Computed values

Mn<sub>3</sub>IrRhS<sub>8</sub> (Cm, #8), pressure: 4 GPa | r2SCAN meta-GGA | calculated energy band gap: 0.00 eV
In3Al3As2Sb4 (P3m1) | r2SCANh | calculated energy band gap: 0.37 eV
RbK2O(NO2) (I4cm) | r2SCAN meta-GGA | calculated energy band gap: 0.18 eV
Ba<sub>2</sub>PdThO<sub>6</sub> (Fm-3m, #225) | HSE06 hybrid DFT | calculated energy band gap: 3.55 eV
beta-lithium beryllium silicate | DD-r2SCANH | calculated energy band gap: 10.38 eV
CrMoAs<sub>2</sub>(010) slab (Pmc2<sub>1</sub>, #26), film 18.7 angstroms in thickness | DFT-LDA | calculated energy band gap: 0.00 eV
barium platinate (Cmcm), lattice fixed to that of SrPtO$_{3}$ | DFT (PBEsol) | calculated energy band gap: 0.63 eV
La8Mg3 (C2/m) | r2SCAN meta-GGA | calculated energy band gap: 0.00 eV
MgHg<sub>3</sub>Se<sub>4</sub> (I-42m, #121) | HSE06 with spin-orbit coupling | calculated energy band gap: 0.66 eV
tantalum (Ta) (R-3m, #166) | vdW-DF-C09 | calculated energy band gap: 0.00 eV [experimental value: Ta (Im-3m): band gap 0 eV (a metal, no gap)]
USe2Br2 (C2/m) | HSE06 hybrid DFT | calculated energy band gap: 2.21 eV
Ba<sub>4</sub>As<sub>2</sub>IBr (P2/m, #10) | HSE06 hybrid DFT | calculated energy band gap: 1.73 eV